DFT results

Task: estimate the r²SCAN+rVV10 result for wurtzite CdSe (P63mc).
Answer: V(300 K) 28.52 Å³/atom, mass density at 300 K 5.57 g/cm^3, static-lattice bulk modulus 54 GPa, B(0 K) 53 GPa, B(300 K) 53 GPa and heat capacity C_p at 300 K 48.2 J/(mol K)
Experimentally, it has a volume of 28.05 Å³/atom (diffraction), a density of 5.66 g/cm³ (cadmoselite, wurtzite type, X-ray density), a bulk modulus of 53 GPa and a heat capacity of 48.8 J/(mol K) (wurtzite, 298 K).

Task: estimate the r²SCAN result for M-YTaO4 (C2/c, monoclinic).
Answer: V(300 K) 12.39 Å³/atom, mass density at 300 K 7.46 g/cm^3, static-lattice bulk modulus 161 GPa, B(0 K) 157 GPa, B(300 K) 153 GPa and heat capacity C_p at 300 K 115.2 J/(mol K)
In experiments on YTaO4 (P2/c), the volume is 12.25 Å³/atom (diffraction). In experiments on YTaO4 (phase not stated), the density is 7.5 g/cm³ (Nb-activated phosphor).

Task: estimate the r²SCAN result for beta-Ta (P4_2/mnm, tetragonal).
Answer: V(300 K) 18.53 Å³/atom, mass density at 300 K 16.21 g/cm^3, static-lattice bulk modulus 204 GPa, B(0 K) 204 GPa, B(300 K) 201 GPa and heat capacity C_p at 300 K 24.8 J/(mol K)
Measurements on it find a density of 16.326 g/cm³ (β). Measurements on Ta (Im-3m) find a bulk modulus of 193 GPa. Measurements on Ta (P-421m) find a volume of 18.41 Å³/atom (diffraction). Measurements on Ta (bcc, Im-3m) find a heat capacity of 25.36 J/(mol K).

Q: What does r²SCAN give for ZnGaAlO4 (Imma)?
A: The V(300 K) is 9.97 Å³/atom, the mass density at 300 K is 5.38 g/cm^3, the static-lattice bulk modulus is 204 GPa, the B(0 K) is 198 GPa, the B(300 K) is 196 GPa and the heat capacity C_p at 300 K is 126.7 J/(mol K).